1. orthorhombic Ga<sub>4</sub>Ni<sub>5</sub>Y<sub>2</sub> (Fmmm): DFT (r2SCAN) principal component of the electric field gradient at the yttrium site -4.30 ×10²¹ V/m², η<sub>Q</sub>(Y) 0.87, principal component of the electric field gradient at the gallium site -8.96 ×10²¹ V/m², η<sub>Q</sub>(Ga) 0.44, magnitude of C<sub>Q</sub>(Ga) 37.0 MHz, highest pure quadrupole resonance frequency of gallium 19.1 MHz
2. Ca4PrO(BO3)3 (Cm): DFT-PBE volume per atom 13.2 Å³/atom [experiment: volume 13.05 Å³/atom (296 K, diffraction)]
3. W4O10(PO4) (P212121): DFT (r2SCAN) formation energy -2.34 eV/atom
4. monoclinic strontium metatantalate (C2/m): DFT (r2SCAN) phonon free energy F<sub>ph</sub>(50 K) 67 meV/atom, phonon free energy F<sub>ph</sub>(100 K) 65 meV/atom, phonon free energy F<sub>ph</sub>(200 K) 54 meV/atom, phonon free energy F<sub>ph</sub>(298 K) 35 meV/atom, phonon free energy F<sub>ph</sub>(600 K) -57 meV/atom, phonon free energy F<sub>ph</sub>(1000 K) -234 meV/atom
5. MgScCu2 (Fm-3m), -2% biaxial strain in the (111) plane: SevenNet-l3i5 (machine-learned potential) lowest zone-centre optic mode frequency (negative when imaginary) 115.4 cm-1
6. (0001)-oriented hexagonal CoBa<sub>3</sub>Sb<sub>2</sub>O<sub>9</sub> surface (P6<sub>3</sub>/mmc), terminated by half a plane of Co, with BaO<sub>3</sub> beneath: r²SCAN+U offset of the empty surface band minimum below the bulk CBM 0.35 eV, mean of the two principal surface stresses (tension positive) -1.5 N/m
7. AgCu2AsSe4 (I-42m): r²SCAN+rVV10 crystal density 5.80 g cm⁻³, ΔE vs. competing phases 16 meV/atom, cohesive energy per atom 3.31 eV/atom, total density of states (TDOS) at E<sub>F</sub> 0.04 per eV per atom
8. orthorhombic HgTlCl<sub>3</sub> (Pnma): r²SCAN+rVV10 centre of gravity of the occupied Cl 3p states with respect to the top of the valence band -2.01 eV
9. orthorhombic Al<sub>2</sub>Ca<sub>5</sub>Sb<sub>6</sub> (Pbam), carbon substituting for antimony, 4g site at (0.16, 0.82, 0), under growth conditions most favorable to the defect: r²SCAN+rVV10 with HSE06 band edges (remark: further charges may be stable) defect formation energy ΔH<sub>D</sub>,q (q = -1, E<sub>F</sub> = E<sub>V</sub>) 3.27 eV
10. tetragonal AlZn<sub>2</sub>Rh (I4/mmm): DFT (r2SCAN) density of states at the Fermi level 0.22 per eV per atom
11. tetragonal Cu<sub>2</sub>SiO<sub>4</sub> (I-42d), +1.6% biaxial strain parallel to (001): PET-OMat-S (machine-learned potential) (remark: without LO-TO splitting) highest Γ-point phonon frequency 857 cm-1
12. tetragonal Rb<sub>2</sub>N<sub>3</sub>Br (P4/mbm): r²SCAN + SOC spin splitting of the valence band 0.00 meV, α (VB spin splitting) 0.00 eV Å, conduction band spin-splitting energy 0.00 meV, conduction-band spin-splitting coefficient α 0.00 eV Å